First-principles data

tetragonal SBN50 (P4/mmm, No. 123), electron carriers; HSE06 with spin–orbit coupling; 900 K Seebeck coefficient when doped to 1e+18 carriers per cubic centimeter -709 μV K⁻¹; 900 K Seebeck coefficient when doped to 1e+19 carriers per cubic centimeter -511 μV K⁻¹; 900 K Seebeck coefficient when doped to 1e+20 carriers per cubic centimeter -316 μV K⁻¹; 900 K Seebeck coefficient when doped to 1e+21 carriers per cubic centimeter -137 μV K⁻¹
tetragonal YFe4Ge2 (P4_2/mnm, No. 136); r2SCAN meta-GGA; Y magnetic moment -0.16 μ_B; Fe magnetic moment 2.70 μ_B; Ge magnetic moment -0.07 μ_B [lab value: YFe4Ge2 (Pnnm): ordered moment 0.63 μB (polycrystal, for Fe, 1.5 K, neutron powder diffraction)]
cubic YScRhZn (F-43m, No. 216); r2SCAN meta-GGA; G-modulus 27.2 GPa; E 74.6 GPa; Poisson's ratio ν 0.37; theoretical density 6.49 g cm⁻³; K 98.5 GPa; A^U 0.08
rhombohedral ZnMnTi2O6 (R3, No. 146); r2SCAN+U; formation energy relative to the convex hull 9 meV per atom; theoretical density 4.88 g cm⁻³